Simulation summary

With PBEsol, we obtain for AlGa<sub>3</sub>In<sub>4</sub>N<sub>8</sub> in P3m1 (-1% equibiaxial strain in (11-20)) a strain energy per atom of 2.479 meV per atom and an average of the two in-plane principal stresses (tension taken as positive) of -2.885 GPa. Calculations on HgSrNa<sub>2</sub>Sb<sub>2</sub> in Pmc2<sub>1</sub> with r2SCAN yield a calculated band gap of 0.11 eV. With r2SCAN+rVV10, averaged at 300 K, we obtain for Tl<sub>2</sub>IBr in P4/mmm an average effective mass of holes of 0.53 m_e. Calculations on GaGe<sub>2</sub>Sb in R3m with PBEsol, at 300 K with vibrations yield a PBEsol volume at room temperature including vibrational effects of 25.94 A^3/atom. With r2SCAN+rVV10, we obtain for CdVO3Cl in C2/m a density ρ of 4.91 g/cm³, a decomposition energy ΔE<sub>d</sub> (compound minus competing phases) of 22 meV per atom and a cohesion energy of 4.78 eV atom⁻¹. Calculations on SnInKTe<sub>4</sub> in I-4 with r2SCAN yield a density ρ of 4.48 g/cm³, a decomposition energy ΔE<sub>d</sub> (compound minus competing phases) of 30 meV per atom and a cohesion energy of 2.79 eV atom⁻¹. Calculations on Li<sub>2</sub>ClF<sub>3</sub> in C2/m with r2SCAN+rVV10 yield an E<sub>f</sub> of -2.22 eV atom⁻¹. Calculations on MnEuO<sub>2</sub> in P4/mmm with r2SCAN yield a max. atomic moment of 6.59 Bohr magnetons, a spontaneous magnetization of 0.68 T, a magnitude of the spin polarisation P at the Fermi energy of 80 % and a FM stabilisation energy against the most favourable competing order of -69 meV per magnetic atom. With r2SCAN+rVV10, we obtain for InAg<sub>3</sub>Tl<sub>2</sub>Te<sub>4</sub> in Pmc2<sub>1</sub> an E<sub>f</sub> of -0.25 eV atom⁻¹. Calculations on Sr in Im-3m with PBEsol yield a density ρ of 2.853 g/cm³, a mean distance to the closest neighbouring atom of 4.047 Å, a length of lattice vector a of 4.673 Å and a mean bond length between the Sr site and its 8 nearest neighbours of 4.047 Å. As measured, it has a density of 2.52 g/cm³ (γ, bcc, high-temperature phase, actual measurement temperature unclear) and a = 4.85 Å (γ, cI2). Calculations on CdK<sub>4</sub>As<sub>2</sub> in R-3m with PBE yield a volume per atom of 39.5 A^3/atom. Experimentally, CdK4As2 (R-3m) has a volume of 38.42 Å³/atom (diffraction). Calculations on TeMoO6 in P4/mbm (at 20 GPa) with PBEsol (remark: doubtful) yield a hole conductivity effective mass (directional harmonic mean) of 1.887 m_e.